First-principles data

According to r²SCAN, Fe7Ga (I4/mmm) has a formation energy of -0.07 eV/atom. According to r²SCAN, Ca2Ga2SiO6(OH)2 (I-42m) has an electron mass (in the ab plane) of 0.47 m_e and an electron mass (along c) of 0.46 m_e. According to r²SCAN, FeIn2Ir2NiTi2 (P-4m2, #115) has a log moment slope with log volume of 1.75 and a hydrostatic bulk modulus of 182 GPa. According to HISS, a (100) surface slab of AlAsB2P2 (with a thickness of about 9 Å, orientation given in the ordered crystal's own axes) (remark: doubtful: the gap is so narrow that the bands may be crossed or inverted) has a theoretical band gap of 0.12 eV. At the r2SCAN+rVV10 level, Au3Bi4Sm3 (I-43d, #220) (calculated at 300 K) shows a frequency below which heat is carried in 100 nm grains (50%) of 30 cm-1 and a frequency below which heat is carried in 100 nm grains (90%) of 81 cm-1. According to r²SCAN, LaPd4Pt2 (I4/mmm, #139) has an elastic constant (C11) of 211 GPa, an elastic constant (C12) of 167 GPa, an elastic constant (C13) of 110 GPa, an elastic constant (C33) of 278 GPa, an elastic constant (C44) of 46.2 GPa and an elastic constant (C66) of 56.2 GPa. At the GGA-PBEsol level, K2NiO4Pb (P2/m, #10) (remark: doubtful: the gap is so narrow that the bands may be inverted) shows an electron effective mass of 0.48 m_e. At the r²SCAN level, Mg8Rh2Ag (C2/m) shows a reflectance (450 nm) of 61 %, a reflectance (550 nm) of 61 %, a reflectance (633 nm) of 59 % and a reflectance (650 nm) of 60 %. According to r²SCAN, Ge6S2Se3SnTe2 (Imm2, #44) (remark: doubtful: the cell and its end members may not have kept one structure) has an energy of mixing from SnGe6Se5Te2 and SnGe6S5Te2 in the Imm2 structure of 1.712 meV/atom. At the diffusion Monte Carlo on cohesion (with LDA's fixed nodes, against r2SCAN) level, β-B3Si shows a correction by diffusion Monte Carlo to the cohesive energy of -0.13 eV per atom. According to r²SCAN, VMnAs2 (Pnnm) has a log moment slope with log volume of 1.21 and a hydrostatic bulk modulus of 78.0 GPa. According to vdW-DF-cx, CdS4Sc2 (Fd-3m, #227) has a lattice constant a of 10.697 Å. In experiments on it, a = 10.733 Å (spinel). At the r2SCAN+rVV10 level, F4Ti (C2/c, #15) (calculated at 300 K) shows a median free path (heat carriers) of 4.2 nm, a median speed (heat carriers) of 2.0 km/s and a median lifetime (heat carriers) of 2.2 ps. According to LAK, TiWO5 (Amm2) has a density of states within about 0.2 eV of the Fermi level of 0.077 states/eV per atom. According to r²SCAN, Ir4Ge5 (P-4c2) has a theoretical least direct gap with spin-orbit coupling of 0.31 eV. At the r²SCAN level, Cr2Ir (Cmcm, #63) shows a longest distance from Cr to its first shell of neighbours of 2.808 Å. At the r²SCAN level, CNd2O5 (Cmcm, #63) shows an electron mass (along a) of 0.74 m_e, an electron mass (along b) of 0.79 m_e and an electron mass (along c) of 2.6 m_e. At the HSE level, Ru4Sc3V (P4/mmm, #123) shows a density of states within about 0.4 eV of the Fermi level of 0.343 states/eV per atom. At the HSE06+D3 level, Al2GeS4 (P31m, #157) shows a magnetic moment of 0.00 μB/atom. At the r²SCAN level, Cd2SeTe2Zn (P3m1, #156) (remark: doubtful) shows a lattice thermal conductivity along the c axis at 300 K of 4.452 W/(m K). At the r2SCAN with HSE06 band edges level, La on Sr's site in Sr2DyNbO6 (P21/c) (in the growth that favours it most) (remark: further charges may be stable) shows a formation energy with Fermi level at valence band top (charge +1) of -4.07 eV and a formation energy with Fermi level at valence band top (charge 0) of 0.26 eV. According to r²SCAN, Cs3F6Tb (Fm-3m, #225) has a volume of 24.7 Å³/atom. Experiment gives it a volume of 23.53 Å³/atom (diffraction). At the r2SCAN with spin–orbit coupling level, CB electrons in B6GaO18ScSr6 (R-3, #148) (remark: The electrons are so heavy that they may hop rather than move in bands, which the calculation assumes) shows a highest power factor over relaxation time (300 K) of 1.7 ×10¹⁰ W/(m K² s), a highest power factor over relaxation time (600 K) of 1.1 ×10¹⁰ W/(m K² s) and a highest power factor over relaxation time (900 K) of 1.1 ×10¹⁰ W/(m K² s). According to r²SCAN, HfPdAg (C2/m) has a states at the Fermi level of 0.33 per eV per atom. According to r2SCAN with HSE06 band edges, F(Se) in B4Ba2Se13 (P2_1/c, #14) (Wyckoff position 4e (0.46, 0.23, 0.94), at the chemical potential limit most favorable to the defect) has a formation energy with Fermi level at valence band top (charge +1) of 0.63 eV, a formation energy with Fermi level at valence band top (charge 0) of 1.09 eV and a formation energy with Fermi level at valence band top (charge -1) of 1.99 eV. According to r2SCAN+D4, the GeSiTe3 (110) surface (P2_1/c, #14) has a surface energy of 0.18 J/m2. At the r²SCAN level, AmGdO8V2 (I-4m2, #119) shows an electrons per atom (filled shells, Gd 5d) of 1.1, a band centre from the valence band top (filled shells, Gd 5d) of -4.63 eV, an electrons per atom (filled shells, Gd 4f) of 7.1, a band centre from the valence band top (filled shells, Gd 4f) of -4.11 eV, an electrons per atom (filled shells, Am 6d) of 1.1 and a band centre from the valence band top (filled shells, Am 6d) of -4.70 eV. According to r2SCAN shifted to the HSE06 gap, Li2Cu2US4 (C2/m) has a theoretical onset above band gap of 0.11 eV and an onset of direct absorption at 10 per μm of 2.07 eV. According to r2SCAN+rVV10, AsGaSZn (Pmn2_1, #31) has a bulk modulus of 76 GPa. At the GGA-PBEsol level, AlBiInSb (Pmm2, #25) shows a lowest optical phonon at the zone centre (negative if imaginary) of 35.33 cm⁻¹. According to r2SCAN+rVV10, C10H7F2MnO2 (P-1) has a bulk over shear modulus of 2.06, a longitudinal sound speed of 3.44 km/s, a transverse sound speed of 1.87 km/s, a mean sound speed of 2.08 km/s, a Debye temperature of 286 K and a minimum lattice thermal conductivity of 0.85 W/(m K). According to PBEsol with spin–orbit coupling, CaPPt3 (P4/nmm, #129) has a resistivity at 300 K of 68.0 μΩ cm.